## O3-LiCrO₂
r2SCAN+rVV10 results
cell volume per atom: 8.6 Å^3/atom
measured: volume = 8.76 Å³/atom (diffraction)

## Ca₂ZnAl₂N₄ (calcium zinc aluminum nitride) [C2/c]
r2SCAN results
cell volume per atom: 12.4 Å^3/atom

## CsNaLi₃Cl₅ (cesium sodium lithium chloride) [Amm2]
r2SCAN results
cell volume per atom: 24.1 Å^3/atom

## B2 MgSc [Pm-3m]
PBE results
cell volume per atom: 23.3 Å^3/atom

## In₆GaSbAs₆ [R3m]
r2SCAN results
cell volume per atom: 28.6 Å^3/atom

## NaB₂P₂ [P3̄m1]
r2SCAN results
cell volume per atom: 13.8 Å^3/atom

## trigonal Mg₃Sb₂, pressure: 4 GPa
PBEsol results
cell volume per atom: 23.9 Å^3/atom
measured: Mg3Sb2 (P-3m1) at ambient pressure: volume = 26.18 Å³/atom (diffraction)

## CsRbW₄O₁₂ (cesium rubidium tungsten oxide) [F4̄3m]
PET-OMAD-S (machine-learned potential) results
cell volume per atom: 15.3 Å^3/atom

## (NO₂)BrF₆ [C2/m]
r2SCAN+D4 results
cell volume per atom: 13.3 Å^3/atom

## Fe3O5 [C2/c]
r2SCAN+U results
cell volume per atom: 10.3 Å^3/atom

## GdReH₉ (gadolinium rhenium hydride) [P6̄m2]
r2SCAN results
cell volume per atom: 7.6 Å^3/atom

## NbWMo [Fmm2]
r2SCAN results
cell volume per atom: 16.4 Å^3/atom

## CaZn₂As₂ (calcium zinc arsenide) [P3̄m1]
PET-MAD-S 1.6 (machine-learned potential) results
cell volume per atom: 20.8 Å^3/atom
measured: volume = 21.03 Å³/atom (diffraction)

## CuZnBeBS4 [I-4], no spin
PBE results
cell volume per atom: 15.7 Å^3/atom

## Cu3Pt [Fm-3m]
PBEsol results
cell volume per atom: 12.4 Å^3/atom

## Cu2AlRhO4 [C2/m]
r2SCAN results
cell volume per atom: 10.8 Å^3/atom

## Os [P63/mmc], +0.8% biaxial strain in the (0001) plane
r2SCAN results
cell volume per atom: 14.2 Å^3/atom
measured: unstrained Os (P63/mmc): volume = 13.98 Å³/atom (diffraction)

## CsNa₂CuO₂ (cesium sodium copper oxide) [I4/mmm]
r2SCAN+rVV10 results
cell volume per atom: 17.3 Å^3/atom

## In₂NAs [R3m]
r2SCAN results
cell volume per atom: 21.5 Å^3/atom

## B3 ZnO, pressure: 5 GPa
RPBE results
cell volume per atom: 12.3 Å^3/atom
measured: ZnO (P63mc) at ambient pressure: volume = 11.80 Å³/atom (diffraction)

## Cd₃SSeTe [Imm2], biaxially strained by +1% in the (001) plane
PET-OMAD-S (machine-learned potential) results
cell volume per atom: 29.0 Å^3/atom

## 3R-MoSe₂
GFN1-xTB (tight binding) results
remark: doubtful: it relaxed to a cell whose proportions differ from the given one's by over 8%
cell volume per atom: 20.2 Å^3/atom

## HgTaWS4 [Amm2]
HSE06 results
cell volume per atom: 27.1 Å^3/atom

## hexagonal CdS
PBE+D3(BJ) results
cell volume per atom: 25.0 Å^3/atom
measured: volume = 25.12 Å³/atom (diffraction)